Simulation summary

formula, symmetry, case, functional, volume [Å³ per atom], experiment
Sr3Mg2Ag2As4, P-3m1, -, rSCAN, 25.1, -
Be6Hg2Mg3ZnTe12, Cm, -, MACE-MPA-0 (machine-learned potential), 28.4, -
HfZrTaNbSn2, Ama2, -, PET-OMAD-S (machine-learned potential), 20.6, -
ordered CdS0.2Te0.8, I-4, -, Stillinger-Weber (force field), 32.0, -
TaNbMn2Ni4, P4/mmm, uniaxially strained by -1% along [001], PBEsol, 12.2, -
rock-salt YSe, Fm-3m, -, N12, 22.9, volume 23.19 Å³/atom (diffraction)
Fe9Co2Ni, P4/mmm, -, r2SCAN, 11.5, -
ZnIn2P2Te, P-3m1, -, r2SCAN+rVV10, 26.4, -
Cr2O(PO4), C2/c, -, HSE06, 11.2, -
NbNiAl, F-43m, -, r2SCAN, 15.8, -
CaAs2O6, P-31m, -, SCAN, 11.4, -
NbV2Si, P42/mmc, -, r2SCAN, 14.2, -
HfTaMnRu, P4mm, -, r2SCAN, 15.5, -
LaPdSb, F-43m, -, r2SCAN, 26.5, -
LiSr4, I4/mmm, -, r2SCAN, 49.6, -
FeB-type LaSi, -, -, LDA, 24.3, volume 25.16 Å³/atom (diffraction)
W2Ta, Cmmm, -, HSE06, 16.4, -
La8CoRhAu2, P2/m, -, r2SCAN, 31.6, -
Co20B7, I4, -, r2SCAN, 9.3, -
InAlPAs, Pmn21, -, MACE-MPA-0 (machine-learned potential), 24.8, -
In5SnSb3Te, P1, -, r2SCAN+rVV10, 35.1, -
Ba3La3YSe8, R-3m, -, r2SCAN+rVV10, 32.8, -
LiGaO2, Pnma, -, r2SCAN+U, 10.0, LiGaO2 (Pna21): volume 10.75 Å³/atom (diffraction)
CuCd2GaO4, I-42m, -, r2SCAN+rVV10, 13.7, -
BaSr2CaPd, P4/mmm, -, r2SCAN, 43.9, -
AgAl, P213, -, LDA, 15.9, AgAl (R-3m): volume 17.18 Å³/atom (diffraction)
CsNaIn2F6, Pc, -, r2SCAN, 17.1, -
TlGa2Cl8, C2/m, -, r2SCAN+rVV10, 27.9, -
Sr2InAs2, Cmc21, -, r2SCAN+rVV10, 30.4, -
AuAg3In, R3m, -, SevenNet-l3i5 (machine-learned potential), 19.2, -
Y2Co2B2CN, P4mm, -, r2SCAN, 11.6, -
AgZnPO4, I-4, -, PBEsol+U, 13.5, "AgZnPO4 (P21/c): volume 14.08 Å³/atom (296 K, diffraction)"